Calculated properties

formula	symmetry	method	remark	result	expt.
ZrSeS on WSTe	-	r2SCAN+rVV10 with HSE06 band edges	unreliable, as it has next to no gap	conduction band step from the bottom layer to the top layer -1.386 eV	-
Ba2Pd4AuIn3	P-4m2	r2SCAN	-	Fermi-level DOS projected onto Ba 5d orbitals (per eV per Ba atom) 0.48; Fermi-level DOS projected onto Pd 4d orbitals (per eV per Pd atom) 0.19; Fermi-level DOS projected onto Au 5d orbitals (per eV per Au atom) 0.079; Fermi-level DOS projected onto In 5s orbitals (per eV per In atom) 0.074; Fermi-level DOS projected onto In 5p orbitals (per eV per In atom) 0.70	-
YIn3	P63/mmc	MS0	-	mean atomic volume 24 A^3/atom	YIn3 (Pm-3m): volume 24.33 Å³/atom (diffraction)
tetragonal CoNi2Rh	I4/mmm, No. 139	r2SCAN+SOC	-	m_L(Co) with spins along the c direction 0.092 μB; m_L(Ni) with spins along the c direction 0.055 μB; orbital contribution to the Co magnetic moment with spins oriented along the a axis 0.075 μB; orbital contribution to the Ni magnetic moment with spins oriented along the a axis 0.044 μB	-